| Compound | Symmetry | Case | Functional | Remark | Result | expt. |
|---|---|---|---|---|---|---|
| ordered Hf0.75Zr0.25O2 | P1, no. 1 | - | DFT (r2SCAN) | - | single-crystal elastic constant C45 -0.6 GPa; single-crystal elastic constant C46 -1.0 GPa; single-crystal elastic constant C56 -1.4 GPa | - |
| ordered Hf0.75Ti0.25O2 | C2/m, no. 12 | - | HSE06+BSE | - | EB of the lowest-lying direct exciton 0.503 eV; n(589 nm) with excitonic effects 2.307 | - |
| Mo3Nb | Fm-3m, no. 225 | - | DFT (r2SCAN) | - | incompressibility 249 GPa | - |
| Pt4Ac3Si2 | C2/m, no. 12 | - | DFT (r2SCAN) | - | absorptive part of the interband relative permittivity at 3 eV 7.7; absorptive part of the interband relative permittivity at 5 eV 7.0 | - |
| LaSr2BaSe4 | P2/m, no. 10 | - | r2SCAN+rVV10 | - | V/N 30.9 Å^3/atom | - |
| C10H6N2O4S | P-1, no. 2 | - | r2SCAN+rVV10 | - | VB1–VB2 splitting 0.38 eV | - |
| Ce2Li3NaSe6 | C2/m, no. 12 | - | DFT (r2SCAN) | - | r²SCAN bandgap excluding SOC 0.71 eV | - |
| Sc2La3S7 | Cm, no. 8 | - | DFT (r2SCAN) | - | formation energy per atom -2.39 eV per atom | - |
| Hf5Ru4Pd | P4/mmm | - | DFT (r2SCAN) | - | shortest Hf–Ru distance 2.79 Å; shortest Hf–Pd distance 2.89 Å | - |
| Fm-3m LiBr(100) on I4/mmm Ba2ZrO4(001) | - | - | r2SCAN+rVV10 with HSE06 band edges | - | valence band offset Ev(LiBr) − Ev(Ba2ZrO4) -1.36 eV; conduction band offset Ec(LiBr) − Ec(Ba2ZrO4) 0.165 eV | - |
| SnZn2Cs4GeTe8 | Cc, no. 9 | temperature: 300 | Boltzmann equation in r2SCAN+rVV10 | - | r²SCAN+rVV10 κl,avg at room temperature 0.27 W/(m·K); minimum principal component of κph(300 K) from the BTE at the r²SCAN level 0.18 W/(m·K); lattice thermal conductivity anisotropy ratio κ_max/κ_min at room temperature (BTE, r2SCAN) 1.73; average phonon linewidth-to-frequency ratio at room temperature from the Boltzmann transport equation with r2SCAN 5.70 %; fractional contribution of intermode tunnelling to κph at room temperature from the phonon Boltzmann equation in r2SCAN 49.48 % | - |
| β-TiAl2O5 | Cmcm, no. 63 | uniaxial strain ε = +1.2% along [010] | DFT (r2SCAN) | - | wavenumber of the lowest-lying optical phonon at the Brillouin zone centre (negative if imaginary) 159.5 1/cm; mean electronic dielectric constant ε∞ 3.855; isotropically averaged refractive index n(λ → ∞) 1.964 | unstrained TiAl2O5 (Cmcm): refractive index = 2.025 (at 589 nm, least principal value) |
| AuNiSrP | P4/nmm, no. 129 | - | DFT (r2SCAN) | - | unscreened free-carrier plasma energy ħω_p 4.59 eV; minimum Drude plasma frequency over polarization directions 1.61 eV; lowest bulk plasmon energy 12.33 eV; Q_LSP (−ε′/ε″) at 633 nm 0.53; solar-weighted absorptance of an optically thick sample 42 %; T_lum (film thickness 10 nm) 46 % | - |
| TlMnScS3 | Cmcm | - | r2SCAN shifted to the HSE06 gap | - | long-wavelength limit of the optical refractive index n∞ 2.60; ion-clamped dielectric constant 6.75; index of refraction n for 589 nm light 2.84; static electronic birefringence 0.113; birefringence value (Δn) at λ = 589 nm 0.193; direct optical absorption onset E_onset at 1 μm⁻¹ 2.69 eV | - |
| GaB3Sb3As | Pmm2, no. 25 | - | PET-MAD-S 1.6 (machine-learned potential) | - | wavenumber of the lowest-lying optical phonon at the Brillouin zone centre (negative if imaginary) 89.59 1/cm | - |
| IrFe4Zr5 | P4/mmm, no. 123 | - | DFT (r2SCAN) | - | net magnetic moment μ 0.32 μB per atom | - |
| NaRbSi4O9 | R3, no. 146 | - | r2SCAN, for its lowest face | - | surface energy γ 0.34 J m⁻² | - |
| YLaSi2 | Cmcm, no. 63 | - | the learned potential PET-MAD, at its own relaxed structure and not DFT's | - | volume after relaxation with a machine learning potential 23.94 Å^3/atom; E_f (MLIP energies, MLIP-relaxed geometries) -0.854 eV per atom; ML-potential decomposition energy (negative if stable, all structures relaxed with the same potential) 10 meV per atom | - |
| FeB | Cmcm, no. 63 | - | DFT (r2SCAN) | - | incompressibility 256 GPa | FeB (Pnma): bulk modulus = 248 GPa (powder, X-ray diffraction in a diamond anvil cell to 24 GPa) |
| Zn3AgBa2Sb4 | P-4m2, no. 115 | - | r2SCAN+rVV10 | - | formation energy per atom -0.58 eV per atom | - |
| monazite-type CaSO4 | - | - | DFT (r2SCAN) | - | formation energy per atom -2.38 eV per atom | CaSO4 (anhydrite, Cmcm): formation enthalpy = -342.4 kcal/mol (298 K) |
| tetragonal TiBaO3 | P4mm, no. 99 | V_Ba | hybrid DFT (HSE06) | By its imaginary polar vibration the perfect crystal would distort at 0 K, and these numbers are for the undistorted form | (2+/+) charge transition level above the VBM 0.53 eV; (2+/+) charge transition level below the CBM 2.83 eV | - |
| Ti5Sn3 | P63/mcm | Cd substituting for Sn, 1 in 12 | HISS | - | density of electronic states g(E) within roughly 0.4 eV on either side of the Fermi level 0.443 states/eV per atom | - |
| Bi2Co3S2 | C2/m, no. 12 | - | r2SCAN+rVV10 | - | formation energy per atom -0.17 eV per atom | - |
| Ac2RuO5 | I4/m | - | DFT (r2SCAN) | - | size of the spin moment per ruthenium atom with spin-orbit interaction included 0.89 Bohr magnetons | - |
| KPt2Se3 | R-3m | - | r2SCAN+rVV10 | - | vibrational free energy F_vib at T = 50 K 26 meV per atom; vibrational free energy F_vib at T = 100 K 21 meV per atom; vibrational free energy F_vib at T = 200 K -1 meV per atom; vibrational free energy F_vib at T = 298 K -35 meV per atom; vibrational free energy F_vib at T = 600 K -182 meV per atom; vibrational free energy F_vib at T = 1000 K -437 meV per atom | - |
| C6H8O4 | P1, no. 1 | - | r2SCAN+rVV10 | - | shortest H–O distance 0.98 Å; shortest C–H distance 1.08 Å; shortest C–O distance 1.21 Å | - |
| MgCaP2O7 | P-1, no. 2 | positive charge carriers (holes) | HSE06+SOC | The holes are so heavy that they may hop rather than move in bands, which the calculation assumes | thermoelectric power (TEP) at 600 K with doping of 1e+18 per cubic centimetre 775 μV K⁻¹; thermoelectric power (TEP) at 600 K with doping of 1e+19 per cubic centimetre 576 μV K⁻¹; thermoelectric power (TEP) at 600 K with doping of 1e+20 per cubic centimetre 377 μV K⁻¹; thermoelectric power (TEP) at 600 K with doping of 1e+21 per cubic centimetre 172 μV K⁻¹ | - |
| PuTlLiCl5 | C2/c, no. 15 | - | r2SCAN+rVV10 | - | net magnetic moment μ 0.62 μB per atom | - |
| KIF6 | R-3, no. 148 | - | DFT (r2SCAN) | - | mh* (ab plane) 9.9 m0; c-axis hole mass mh,c 4.0 m0 | - |
| Cd8Sr3Ge4 | I4/mmm, no. 139 | - | DFT (r2SCAN) | - | λ_dip (reflectance) 390 nm; reflectance at the local minimum of the reflection spectrum 53 % | - |
| IrMnLi2O6 | C2, no. 5 | - | r2SCAN+U shifted to the HSE06 gap | - | long-wavelength limit of the optical refractive index n∞ 2.53; ion-clamped dielectric constant 6.40; index of refraction n for 589 nm light 2.96; static electronic birefringence 0.280; birefringence value (Δn) at λ = 589 nm 0.166; direct optical absorption onset E_onset at 1 μm⁻¹ 2.00 eV | - |